Calculated properties

Y4NpN5 (I4/m); HSE; calculated energy band gap 0.00 eV
Cr4Ru intermetallic (I4/m); GGA-PBEsol; calculated energy band gap 0.00 eV
La3Ag2NiSn3 intermetallic (P-62m); HSE; calculated energy band gap 0.00 eV
Al2AsP (Pmc2_1); HSE; calculated energy band gap 2.36 eV
FeIr4 intermetallic (C2/m), (001) biaxial strain, ε = -3%; GGA-PBEsol; calculated energy band gap 0.00 eV
bismuth manganese tin oxide Bi2MnSnO6 (R3); HSE; calculated energy band gap 3.31 eV
YbMn2Ge2 (I4/mmm), -1.6% biaxial strain in the (001) plane; LDA+SOC (remark: not the ground state; 4f levels left out); calculated energy band gap 0.00 eV
stannite-type CuMn2InSe4; LC-ωPBE; calculated energy band gap 6.46 eV
scandium indium fluoride ScIn2F5 (C2/c); r²SCAN; calculated energy band gap 2.30 eV
zircon-type DyVO4, based on the r2SCAN crystal structure; PBEsol with ACBN0's U's (remark: 4f levels left out); calculated energy band gap 3.89 eV [experimental value: band gap 3.72 eV (powder, diffuse reflectance)]
LaSiF7 (P2_1/c); HSE; calculated energy band gap 9.89 eV
CaGe2P2 (P4_2mc); HSE; calculated energy band gap 0.81 eV
Sc2MnRh3 intermetallic (P-3m1); r²SCAN; calculated energy band gap 0.00 eV
strontium cadmium nitride SrCd2N2 (P-3m1); HLE17 (remark: doubtful: the gap is so narrow that the bands may be crossed or inverted); calculated energy band gap 0.12 eV
H4B2O4 (P2_1/c); r2SCAN+D3; calculated energy band gap 5.19 eV
lanthanum titanium oxide La2Ti2O7 (C2/m); HSE; calculated energy band gap 5.72 eV [experimental value: La2Ti2O7 (monoclinic perovskite, P21): band gap 3.8 eV]
double perovskite Ba2CdTeO6, (110) surface, 8.8 Å thick film; GGA-PBEsol; calculated energy band gap 0.89 eV [experimental value: bulk Ba2CdTeO6 (I4/m): band gap 3.3 eV (powder, diffuse reflectance)]
Y2NiZn intermetallic (P2_1/m), -1.6% uniaxial deformation along [001]; GGA-PBEsol; calculated energy band gap 0.00 eV
KPbCr2F9 (Pnma); HSE; calculated energy band gap 5.46 eV
manganese vanadium selenide MnVSe3 (P2_1/m), (001) biaxial strain, ε = +2.25%; HSE12s; calculated energy band gap 0.00 eV
YMgGa (P-62m); r²SCAN; calculated energy band gap 0.00 eV
HgZnSeTe (P3m1); LAK; calculated energy band gap 0.00 eV
ZrTl3Cd3 intermetallic (R-3m), superlattice, 1/1 stacking; HSE; calculated energy band gap 0.00 eV
InAlSi2Se4S2 (C2); HSE; calculated energy band gap 2.06 eV
HgIn4P4S (R3m); HSE; calculated energy band gap 1.17 eV
BeSeO4·4H2O (Cmce); HSE; calculated energy band gap 6.34 eV
MnIr2Sn4 intermetallic (R-3m); HSE12s (remark: not the ground state; doubtful: it relaxed to a cell whose proportions differ from the given one's by over 8%); calculated energy band gap 0.00 eV
AgIn3P2Se2 (P-4m2); OFR2; calculated energy band gap 0.15 eV
Be8Al8VSi7N24 (P1); HSE; calculated energy band gap 2.94 eV
calcium nickel oxide CaNi4O8 (R-3m); HISS; calculated energy band gap 2.29 eV
cesium rubidium hydride Cs2RbH3 (I4/mmm); HSE; calculated energy band gap 3.36 eV
Ag2GeS3 (Cc); r2SCAN0; calculated energy band gap 2.64 eV [experimental value: Ag2GeS3 (Cmc21): band gap 1.98 eV (optical absorption edge)]